r2SCAN+rVV10 gives AsIMg2 [R-3m] a V/N of 26 Å³/atom.

PBEsol gives Al2NbTa [I4/mmm] a ρ of 8.303 g/cm^3, a mean nearest-neighbour distance of 2.806 Å, an a-axis lattice constant of 3.968 Å, a lattice parameter c of 8.329 Å and a ⟨d⟩ from the Nb site to its 12 NNs of 2.853 Å.

r2SCAN predicts that zirconia [P42/nmc] has a high-frequency dielectric constant of 5.07, a lowest Γ-point optical vibrational wavenumber of 102 cm-1 and a highest zone-centre vibrational frequency including the LO shift of 745 cm-1. As measured, ZrO2 (P42/nmc) has an electronic permittivity of 4.9 (tetragonal, orientation average).

LDA gives MoO8Pb2W [I-4] a hole effective mass (harmonic mean over directions) of 1.271 m_e, a shear modulus (VRH average) of 27.73 GPa, a VRH Young's modulus of 75.00 GPa, a highest phonon frequency at q = 0 for the cell used in the calculation of 900.5 cm-1, an E_mix (ref. PbWO4 and PbMoO4, both I41/a) of 0.231 meV atom⁻¹ and a ν_VRH of 0.352.

Boltzmann transport at a constant relaxation time (r2SCAN's bands fitted to HSE06's, with spin-orbit coupling) predicts that PbTe [P63/mmc] (temperature: 600, bands: hse06, doping: 20) has a thermopower at 600 K for electron doping of 10²⁰ cm⁻³ within the constant scattering time approximation of -118 μV/K, an electron conductivity effective mass m*c (n = 10²⁰ cm⁻³, T = 600 K) of 0.19 m_e, a complexity factor Nv*K* at an electron doping level of 10²⁰ cm⁻³ and T = 600 K of 4.1, a power factor S²σ at optimal electron doping at 600 K for a relaxation time of 10 fs of 21.9 μW/(cm K²), a best-axis power factor S²σ at optimal electron doping at 600 K for a relaxation time of 10 fs of 24.4 μW/(cm K²) and a peak σS² along the most favorable axis relative to σS² along the least favorable axis at equal n-type doping (600 K) of 1.2.

PBE predicts that C3GeSi3Sn [Cm] has an a-axis lattice constant of 11.12 Å, a unit cell dimension b of 3.343 Å, a lattice parameter c of 6.119 Å and a ∠(a, c) of the conventional cell of 99.22 degrees.

PBE gives OSZn2 [P-4m2] a V/N of 16 Å³/atom.

PBE gives CaF6Hf [Fm-3m] a ρ of 3.49 g/cm^3, a formation energy ΔEcp relative to the most competing phases of -80 meV atom⁻¹ and a cohesive energy per atom of 5.78 eV/atom.

r2SCAN, of the electrons alone, at long wavelengths predicts that Al2P4SiZn [Pc] has a birefringence δ of 0.073 and an index of refraction of 2.878.

PBEsol predicts that CoHfNiSi2 [C2] (remark: doubtful: it includes the strain energy of another functional's geometry) has a configurational energy (I-4m2 ordering taken as zero) of -9.374 meV atom⁻¹.

LDA predicts that AlAs2Ga [P3m1] (+1.2% uniaxial strain along [0001]) has a calculated band gap of 0.5 eV.

r2SCAN+rVV10 predicts that HfRuSbTc [P4/nmm] has a ΔHf of -0.5 eV/atom.

PBEsol gives CNNaO [R3m] a V/N of 14 Å³/atom. In experiments on it, the volume is 13.93 Å³/atom (diffraction).

PBE predicts that B2Lu2Pu [P-6m2] has a ρ of 11.60 g/cm^3, a formation energy ΔEcp relative to the most competing phases of 75 meV atom⁻¹, a cohesive energy per atom of 5.18 eV/atom and a density of states at the Fermi level of 1.32 per eV per atom.

PBEsol predicts that NaNGeO [R3m] (remark: doubtful) has a lowest zone-centre optic mode frequency (negative when imaginary) of 52.31 cm-1.

r2SCAN predicts that Bi2O2Se3Sr2 [C2/m] has a V/N of 25 Å³/atom. In the lab, Bi2O2Se3Sr2 (P21/c) shows a volume of 24.33 Å³/atom (295 K, diffraction).